First-principles data

Task: estimate the r2SCAN+rVV10 result for monoclinic silver(II) nitrate in #15.
Answer: elastic stiffness C46 6.2 GPa

Task: estimate the r2SCAN result for Ga$_{3}$Ti in I4/mmm.
Answer: bulk modulus B 110 GPa

Q: What does r2SCAN give for NiPdGe2 in P21/m?
A: The mean ε2 over 800–2500 nm (interband only, no Drude term) is 27.

Q: What does vdW-DF-C09 give for β-GaS in P6$_{3}$/mmc (+0.75% uniaxial strain along [0001])?
A: The volume is 21.6 Å^3/atom.
As measured, unstrained GaS (P63/mmc) has a volume of 21.57 Å³/atom (diffraction).

Q: What does r2SCAN give for CaAg2In5 in Immm?
A: The elastic stiffness C44 is 14.3 GPa, the elastic stiffness C55 is 17.8 GPa and the elastic stiffness C66 is 18.9 GPa.

Q: What does r2SCAN + SOC give for hole transport in cubic SrCsCl$_{3}$ in Pm$\bar{3}$m?
A: The S at carrier concentration 1e+18 cm⁻³ and T = 300 K is 749 uV/K, the S at carrier concentration 1e+19 cm⁻³ and T = 300 K is 551 uV/K, the S at carrier concentration 1e+20 cm⁻³ and T = 300 K is 353 uV/K and the S at carrier concentration 1e+21 cm⁻³ and T = 300 K is 162 uV/K.

Task: estimate the r2SCAN+rVV10 result for C22H42 in P-1.
Answer: electron effective mass along a direction 9° from [1$\bar{1}$0] 1.2 m₀, electron effective mass along a direction 18° from [10$\bar{1}$] 3.0 m₀ and electron effective mass along a direction 26° from [111] 11 m₀

Task: estimate the r2SCAN+rVV10 with HSE06 band edges result for an Au(100) contact to BaHI(001) (remark: this method failed a lab check: a barrier's change between two metals on one substrate).
Answer: electron barrier height 1.75 eV and hole barrier height 1.74 eV

Task: estimate the HSE06 result for the Pt$_{5}$Co (10$\bar{1}$0) surface in P$\bar{6}$2m (4.1 Å film).
Answer: WF 5.03 eV

Q: What does r2SCAN+U with 2.7 eV on Mn give for TiMn$_{2}$NiO$_{6}$ in R$\bar{3}$ (u: Mn 2.7)?
A: The η$_{OER}$ is 0.76 V, the ΔG(OH* → O*) is 1.99 eV and the Gibbs free energy of OH adsorption is 1.11 eV.

Task: estimate the r2SCAN+rVV10 result for a film of CuGaTe$_{2}$(110) on CuInTe$_{2}$(110).
Answer: valence band offset E$_{v}$(film) − E$_{v}$(substrate) 0.06 eV

Task: estimate the r2SCAN result for CdDy$_{2}$Ge$_{2}$ in P4/mbm.
Answer: Dy 5d projected DOS at the Fermi level (states/eV per Dy atom) 0.49, Cd 4d projected DOS at the Fermi level (states/eV per Cd atom) 0.012, Ge 4s projected DOS at the Fermi level (states/eV per Ge atom) 0.003 and Ge 4p projected DOS at the Fermi level (states/eV per Ge atom) 0.14

Q: What does r2SCAN give for Cu5Au6Si in Immm?
A: The real part of the dielectric function at 633 nm is -12 and the optical dielectric constant (imaginary part, 633 nm) is 7.5.

Task: estimate the r2SCAN result for V$_{2}$PaCsO$_{7}$ in P4/mmm.
Answer: average QTAIM charge of Cs 0.90 e, average QTAIM charge of Pa 2.93 e, average QTAIM charge of V 2.15 e and average QTAIM charge of O -1.16 e

Q: What does PBEsol give for BaO2 in Cmcm (remark: without LO-TO splitting)?
A: The highest optical phonon frequency at Γ is 892 cm⁻¹.
Experimentally, BaO2 (I4/mmm) has a highest zone-centre phonon of 843 cm⁻¹ (powder, Raman).

Q: What does r2SCAN+SOC give for hafnium substituting for scandium (HfSc) (next to 12 Al, 1 La and 3 Sc) in Al$_{8}$Sc$_{3}$La in P3m1 (1 in 9)?
A: The density of states within about 0.4 eV of the Fermi energy is 0.520 states/eV per atom.

Task: estimate the r2SCAN+rVV10 result for Pm-3m LaMg(110) on F-43m ErAuSn(110).
Answer: smallest cross-interface atomic separation 2.71 Å and interface dipole -0.71 eV

Q: What does r2SCAN+rVV10 give for the TaAs$_{2}$(100)/hexagonal ZnS(0001)A [4H polytype] interface?
A: The smallest cross-interface atomic separation is 2.38 Å and the interface dipole is 0.01 eV.

Q: What does AM05 give for stannite-type SnZnCu$_{2}$S$_{4}$ (-1.5% uniaxial strain along [100]) (remark: doubtful: the gap is so narrow that the bands may be crossed or inverted)?
A: The calculated band gap is 0.07 eV.

Q: What does r2SCAN+rVV10 shifted to the HSE06 gap give for In$_{2}$PbTl$_{2}$Cl$_{6}$ in C2/m?
A: The calculated absorption edge offset above E$_{g}$ is 0.45 eV, the E$_{onset}$ (direct absorption, α = 10/μm) is 3.42 eV, the direct absorption coefficient at 589 nm is 0.00 per μm and the ideal solar cell efficiency for a 0.5 μm thick absorber with direct absorption only is 3.1 %.

Task: estimate the r2SCAN+U result for PbFe$_{2}$P$_{4}$O$_{14}$ in P$\bar{1}$.
Answer: elastic stiffness C44 53.7 GPa, elastic stiffness C55 57.2 GPa, elastic stiffness C66 33.9 GPa, elastic stiffness C14 3.1 GPa, elastic stiffness C15 -19.0 GPa and elastic stiffness C16 16.0 GPa

Q: What does r2SCAN give for Rb$_{2}$GeF$_{6}$ in P$\bar{3}$m1?
A: The ratio of bulk modulus to shear modulus is 1.96, the P-wave velocity V$_{P}$ is 3.47 km/s, the transverse acoustic velocity is 1.91 km/s, the average speed of sound is 2.13 km/s, the Debye temperature θ$_{D}$ is 253 K and the glass limit of κ$_{lat}$ is 0.65 W/(m K).

Q: What does r2SCAN+rVV10 with HSE06 band edges give for antimony on the aluminum site (SbAl) in AlInSb$_{2}$ in R3m?
A: The emission bandwidth at 300 K for electron capture by a center of charge +1 is 0.20 eV.

Task: estimate the r2SCAN+U+rVV10 shifted to the HSE06 gap result for CrK$_{2}$Cl$_{4}$ in P4/mmm.
Answer: n$_{∞}$ 1.61, ε$_{∞}$ 2.60, 589 nm refractive index 1.63, long-wavelength birefringence 0.053, birefringence value (Δn) at λ = 589 nm 0.055 and Abbe's number 41